| Formula | Symmetry | Case | Functional | Remark | Bulk modulus B [GPa] | expt. |
|---|---|---|---|---|---|---|
| Nb6SnSb | Pm-3 | - | r2SCAN | - | 176 | - |
| LaMg4Co | Pmma | - | r2SCAN | - | 43 | - |
| Rh5Al2Si | Pbam | - | r2SCAN | - | 233 | - |
| SrPd3Ge | Imma | - | PET-OMat-S (machine-learned potential) | - | 76 | - |
| WCr2Be4B4 | I4/mmm | no spin | r2SCAN | - | 249 | - |
| Sc2CrCo3 | R-3m | - | r2SCAN | - | 172 | - |
| C5H6CoO4 | P2/c | - | r2SCAN+rVV10 | - | 19 | - |
| GaNbF6 | R-3 | - | r2SCAN | - | 9 | - |
| GaWMoO6 | Pc | - | r2SCAN+U | - | 241 | - |
| Co2NiAgAl4 | Cmmm | - | PET-OMat-S (machine-learned potential) | - | 144 | - |
| Ti2ZnSi | P4/mmm | - | PBEsol | - | 131 | - |
| Ti6Zn4AlCd | C2/m | - | r2SCAN | doubtful | 112 | - |
| MgZn3C4N8 | R-3m | - | PET-OMat-S (machine-learned potential) | - | 97 | - |
| Co3InSn2 | P6/mmm | - | r2SCAN+rVV10 | - | 116 | - |
| InGe6Te8 | R-3 | - | r2SCAN+rVV10 | - | 24 | - |
| Pt4Cu3Sn | I4/mmm | - | r2SCAN | - | 207 | - |
| RaCrS2 | P4/nmm | - | PBEsol | - | 57 | - |
| Cu2NiAsS4 | I-42m | - | r2SCAN | - | 78 | - |
| Ca5LaMg6 | Immm | - | r2SCAN | - | 28 | - |
| KBeInCl4 | P2_1/m | - | r2SCAN+rVV10 | - | 18 | - |
| cordierite (Mg2Al4Si5O18) | - | - | r2SCAN | - | 133 | Mg2Al4Si5O18 (cordierite): bulk modulus 117 GPa (ceramic, derived from measured Young's and shear moduli, 97% dense, resonance) |
| MnTi2O6 | Cmmm | - | r2SCAN | - | 239 | - |
| wolframite-type MgWO4 | - | - | vdW-DF-cx | - | 140 | bulk modulus 144 GPa (single crystal, high-pressure single-crystal diffraction of Macavei and Schulz) |
| Tl5V3O12 | C2/c | - | r2SCAN+U | - | 60 | - |
| ScIr2O6 | P-31m | - | r2SCAN | - | 186 | - |
| RbHgBr3 | Pm-3m | - | PET-OMAD-S (machine-learned potential) | - | 27 | - |
| SnGeSi2O8 | Cmm2 | - | PET-OMAD-S (machine-learned potential) | - | 240 | - |
| ScTi2Ni9 | P4/mmm | - | r2SCAN | - | 194 | - |
| Na(C2H5O2N)(NO3) | Cc | - | r2SCAN | - | 23 | - |
| KNa3Li2AlAs3 | P-1 | - | r2SCAN | - | 24 | - |
| KNbO2F | P4/mmm | - | r2SCAN | - | 143 | - |
| IrCoGeSi | Pmn2_1 | - | PBEsol | - | 196 | - |